Simulation summary

Crystal  Space group  System  Functional  Cell volume per atom [Å³/atom]  experiment
rhombohedral NaInSe₂  R3̄m, rhombohedral  -  r2SCAN meta-GGA  24.1  volume 23.79 Å³/atom (diffraction)
cubic TiTaCo₂  Fm3̄m, cubic  -  DFT (PBE)  13.9  -
rhombohedral K₂SeBr₃Cl₃  R3m, rhombohedral  superlattice period 1 + 1  DFT (PBE)  31.5  -
zinc-blende GaAs  F-43m  at 2 GPa  r2SCAN meta-GGA  22.2  GaAs (F-43m) at ambient pressure: volume 22.59 Å³/atom (diffraction)
tetragonal CsSnIBr₂  P4/mbm, tetragonal  -  r2SCAN meta-GGA  41.4  -
cubic LiCa₂OsH₆  Fm3̄m, cubic  -  r2SCAN meta-GGA  10.0  -
AlB2-type ZrB₂  -  uniaxial strain ε = +1.6% along [112̄0]  DFT (PBE)  10.4  unstrained ZrB2 (P6/mmm): volume 10.18 Å³/atom (diffraction)
orthorhombic Y₃RhTe₄  Amm2, orthorhombic  -  r2SCAN+rVV10  30.9  -